When the Ti-Fe-Rh compound Ti$_{2}$FeRh [P4/mmm] is calculated with r2SCAN, the E_above_hull is 0.0 meV/atom, the atomisation energy per atom is 5.43 eV per atom, the Fermi-level density of states is 0.58 per eV per atom, the unrenormalised electronic heat capacity coefficient is 5.44 mJ/(mol K²) and the crystal density is 7.55 g/cm³.
We ran r2SCAN on NiPt$_{2}$B (nickel platinum boride) [Pnma] and found that its E_above_hull is 41 meV/atom, its atomisation energy per atom is 5.76 eV per atom, its Fermi-level density of states is 0.58 per eV per atom, its unrenormalised electronic heat capacity coefficient is 5.48 mJ/(mol K²), its crystal density is 15.61 g/cm³ and its energy of formation including the spin-orbit interaction is -0.193 eV per atom.
We ran r2SCAN+rVV10 on Ac$_{2}$NI$_{2}$Cl [Ibam] and found that its phonon entropy S$_{ph}$(50 K) is 46.2 J/(mol K), its phonon entropy S$_{ph}$(100 K) is 106.8 J/(mol K), its phonon entropy S$_{ph}$(200 K) is 189.6 J/(mol K), its phonon entropy S$_{ph}$(298 K) is 243.6 J/(mol K), its phonon entropy S$_{ph}$(600 K) is 343.8 J/(mol K) and its phonon entropy S$_{ph}$(1000 K) is 419.4 J/(mol K).
When NaNbO$_{2}$ (sodium niobium oxide) [P6$_{3}$/mmc] is calculated with r2SCAN, the heat capacity at 50 K and constant volume is 4.4 J/(mol K), the heat capacity at 100 K and constant volume is 23.2 J/(mol K), the heat capacity at 200 K and constant volume is 58.4 J/(mol K), the heat capacity at 298 K and constant volume is 76.4 J/(mol K), the heat capacity at 600 K and constant volume is 92.8 J/(mol K) and the heat capacity at 1000 K and constant volume is 97.2 J/(mol K).
We ran r2SCAN on YCo$_{2}$GaC (yttrium cobalt gallium carbide) [Cmcm] and found that its E_above_hull is 39 meV/atom, its atomisation energy per atom is 5.15 eV per atom, its Fermi-level density of states is 0.53 per eV per atom, its unrenormalised electronic heat capacity coefficient is 6.30 mJ/(mol K²) and its crystal density is 7.01 g/cm³.
We ran r2SCAN on SrLaO2(O2) [Cm] and found that its phonon entropy S$_{ph}$(100 K) is 49.8 J/(mol K), its phonon entropy S$_{ph}$(200 K) is 114.6 J/(mol K), its phonon entropy S$_{ph}$(298 K) is 162.6 J/(mol K), its phonon entropy S$_{ph}$(600 K) is 257.4 J/(mol K) and its phonon entropy S$_{ph}$(1000 K) is 331.2 J/(mol K).
When Mn$_{3}$P (manganese phosphide) [I$\bar{4}$] (uniaxial [001] strain of +1.6%) is calculated with PBEsol+DMFT, the γ is 26.564 mJ/(mol K²). In experiments on unstrained Mn3P (I-4), the Sommerfeld coefficient is 104 mJ/(mol K²).
When beta-gallium oxide (Ga2O3) [C2/m] is calculated with PBEsol, quasi-harmonic to first order, at constant pressure, with the electrons' part, if any, the heat capacity at constant pressure at 300 K by PBEsol is 94.0 J/(mol K). Experimentally, it has a heat capacity of 92.11 J/(mol K) (monoclinic, 298 K).
We ran r2SCAN on the Sc-Zr-Ga compound ScZrGa [I4mm] and found that its E_above_hull is 120 meV/atom, its atomisation energy per atom is 4.60 eV per atom, its Fermi-level density of states is 0.64 per eV per atom, its unrenormalised electronic heat capacity coefficient is 4.53 mJ/(mol K²) and its crystal density is 5.55 g/cm³.
When the V-Zn compound V$_{3}$Zn$_{2}$ [I4/mmm] is calculated with PBEsol+DMFT, the γ is 12.565 mJ/(mol K²).
We ran r2SCAN on NbP$_{4}$O$_{12}$ [C2/c] and found that its heat capacity at 50 K and constant volume is 42 J/(mol K), its heat capacity at 100 K and constant volume is 104 J/(mol K), its heat capacity at 200 K and constant volume is 201 J/(mol K), its heat capacity at 298 K and constant volume is 262 J/(mol K), its heat capacity at 600 K and constant volume is 357 J/(mol K) and its heat capacity at 1000 K and constant volume is 396 J/(mol K).
We ran r2SCAN on the Mn-Co-Ru-Sn compound MnCoRuSn [F$\bar{4}$3m] and found that its E_above_hull is 39 meV/atom, its atomisation energy per atom is 4.52 eV per atom, its Fermi-level density of states is 0.31 per eV per atom, its unrenormalised electronic heat capacity coefficient is 2.92 mJ/(mol K²), its crystal density is 9.55 g/cm³ and its energy of formation including the spin-orbit interaction is -0.143 eV per atom.
We ran r2SCAN on Y2CuAu3Al4 [P-4m2] and found that its E_above_hull is 10 meV/atom, its atomisation energy per atom is 4.39 eV per atom, its Fermi-level density of states is 0.41 per eV per atom, its unrenormalised electronic heat capacity coefficient is 9.6 mJ/(mol K²), its crystal density is 8.25 g/cm³ and its energy of formation including the spin-orbit interaction is -0.745 eV per atom.
When WNi7 [P-6m2] is calculated with PBEsol+DMFT, the γ is 21.624 mJ/(mol K²).
When Co$_{4}$RuFeSc$_{2}$C$_{2}$ [I4/mmm] is calculated with PBEsol+DMFT, the γ is 41.87 mJ/(mol K²).
We ran r2SCAN on the La-Zn-In compound LaZnIn$_{4}$ [P2$_{1}$/m] and found that its E_above_hull is 52 meV/atom, its atomisation energy per atom is 2.87 eV per atom, its Fermi-level density of states is 0.41 per eV per atom, its unrenormalised electronic heat capacity coefficient is 5.82 mJ/(mol K²) and its crystal density is 7.37 g/cm³.
We ran r2SCAN+U on MgNiMn3O8 [R-3m] and found that its phonon entropy S$_{ph}$(50 K) is 6 J/(mol K), its phonon entropy S$_{ph}$(100 K) is 30 J/(mol K), its phonon entropy S$_{ph}$(200 K) is 104 J/(mol K), its phonon entropy S$_{ph}$(298 K) is 182 J/(mol K), its phonon entropy S$_{ph}$(600 K) is 369 J/(mol K) and its phonon entropy S$_{ph}$(1000 K) is 525 J/(mol K).
We ran r2SCAN+rVV10 on La$_{6}$P$_{5}$ (lanthanum phosphide) [C2/m] and found that its E_above_hull is 0.0 meV/atom, its atomisation energy per atom is 5.58 eV per atom, its Fermi-level density of states is 0.41 per eV per atom, its unrenormalised electronic heat capacity coefficient is 10.8 mJ/(mol K²) and its crystal density is 5.04 g/cm³.
We ran r2SCAN on the La-Pt-Au compound La$_{2}$PtAu$_{2}$ [C2/m] and found that its E_above_hull is 28 meV/atom, its atomisation energy per atom is 5.09 eV per atom, its Fermi-level density of states is 0.54 per eV per atom, its unrenormalised electronic heat capacity coefficient is 6.30 mJ/(mol K²), its crystal density is 11.36 g/cm³ and its energy of formation including the spin-orbit interaction is -1.006 eV per atom.
We ran r2SCAN on Ba$_{2}$Cu$_{4}$GaGe$_{3}$ (barium copper gallium germanide) [P$\bar{4}$m2] and found that its E_above_hull is 102 meV/atom, its atomisation energy per atom is 3.71 eV per atom, its Fermi-level density of states is 0.48 per eV per atom, its unrenormalised electronic heat capacity coefficient is 11.3 mJ/(mol K²) and its crystal density is 6.77 g/cm³.
We ran r2SCAN on nickel subsulfide [R32] and found that its EPC constant λ is 0.17, its relative contribution of the three lowest phonon branches to λ is 23 %, its superconducting critical temperature T$_{c}$ is 0.00 K, its anisotropic T$_{c}$ is 0.00 K, its electronic specific heat coefficient γ including electron-phonon enhancement is 5.6 mJ/(K² mol of formula units) and its total density of states at E$_{F}$ (spin up + spin down) is 0.41 per eV per atom. Experimentally, it has a Sommerfeld coefficient of 8.1 mJ/(mol K²) (at low temperatures, by heat-pulse calorimetry).
We ran r2SCAN+U on MnIn2SnO6 [R3] and found that its phonon entropy S$_{ph}$(50 K) is 12 J/(mol K), its phonon entropy S$_{ph}$(100 K) is 48 J/(mol K), its phonon entropy S$_{ph}$(200 K) is 131 J/(mol K), its phonon entropy S$_{ph}$(298 K) is 202 J/(mol K), its phonon entropy S$_{ph}$(600 K) is 355 J/(mol K) and its phonon entropy S$_{ph}$(1000 K) is 477 J/(mol K).
When CuAuAl$_{2}$S$_{4}$ (copper gold aluminum sulfide) [I$\bar{4}$2m] is calculated with r2SCAN, the phonon entropy S$_{ph}$(50 K) is 53.6 J/(mol K), the phonon entropy S$_{ph}$(100 K) is 104.0 J/(mol K), the phonon entropy S$_{ph}$(200 K) is 190.4 J/(mol K), the phonon entropy S$_{ph}$(298 K) is 256.0 J/(mol K), the phonon entropy S$_{ph}$(600 K) is 386.4 J/(mol K) and the phonon entropy S$_{ph}$(1000 K) is 485.6 J/(mol K).
We ran PBEsol+DMFT on ordered Ta$_{0.75}$Nb$_{0.25}$ [Cmcm] (applied [001]–[100] shear of +3.38%) and found that its γ is 3.631 mJ/(mol K²).
When the Sc-Al compound Sc$_{5}$Al$_{3}$ [C2/m] is calculated with r2SCAN, the E_above_hull is 54 meV/atom, the atomisation energy per atom is 4.21 eV per atom, the Fermi-level density of states is 1.06 per eV per atom, the unrenormalised electronic heat capacity coefficient is 20.08 mJ/(mol K²) and the crystal density is 2.90 g/cm³.
We ran r2SCAN on Ca2HfSnO6 [P21/c] and found that its phonon entropy S$_{ph}$(50 K) is 10 J/(mol K), its phonon entropy S$_{ph}$(100 K) is 46 J/(mol K), its phonon entropy S$_{ph}$(200 K) is 131 J/(mol K), its phonon entropy S$_{ph}$(298 K) is 203 J/(mol K), its phonon entropy S$_{ph}$(600 K) is 355 J/(mol K) and its phonon entropy S$_{ph}$(1000 K) is 478 J/(mol K).
When the La-Sc-In compound LaSc$_{4}$In$_{5}$ [P4/mmm] is calculated with r2SCAN, the E_above_hull is 42 meV/atom, the atomisation energy per atom is 3.74 eV per atom, the Fermi-level density of states is 0.55 per eV per atom, the unrenormalised electronic heat capacity coefficient is 13.0 mJ/(mol K²) and the crystal density is 6.20 g/cm³.
We ran r2SCAN+rVV10 on amorphous Ta50Hf28Al22 oxide (remark: a learned potential made the glass) and found that its vibrational entropy at 300 K is 2.29 k_B per atom and its zero point energy E$_{ZP}$ is 74.4 meV/atom.
When Hf$_{2}$TiMoN$_{2}$ (hafnium titanium molybdenum nitride) [Amm2] is calculated with PBEsol+DMFT, the γ is 7.674 mJ/(mol K²).
We ran r2SCAN on TaPt3Al2 [P4/mmm] and found that its E_above_hull is 87 meV/atom, its atomisation energy per atom is 6.25 eV per atom, its Fermi-level density of states is 0.54 per eV per atom, its unrenormalised electronic heat capacity coefficient is 7.68 mJ/(mol K²), its crystal density is 15.2 g/cm³ and its energy of formation including the spin-orbit interaction is -0.862 eV per atom.
We ran r2SCAN+rVV10 on Y$_{6}$Si$_{2}$PTe$_{3}$ [C2/m] and found that its E_above_hull is 2 meV/atom, its atomisation energy per atom is 5.39 eV per atom, its Fermi-level density of states is 0.20 per eV per atom, its unrenormalised electronic heat capacity coefficient is 5.8 mJ/(mol K²), its crystal density is 5.20 g/cm³ and its energy of formation including the spin-orbit interaction is -1.491 eV per atom.
We ran r2SCAN on the Ce-Mg-Ru compound CeMg$_{5}$Ru$_{2}$ [P4$_{2}$/ncm] and found that its E_above_hull is 0.0 meV/atom, its atomisation energy per atom is 3.40 eV per atom, its Fermi-level density of states is 0.35 per eV per atom, its unrenormalised electronic heat capacity coefficient is 6.56 mJ/(mol K²) and its crystal density is 4.62 g/cm³.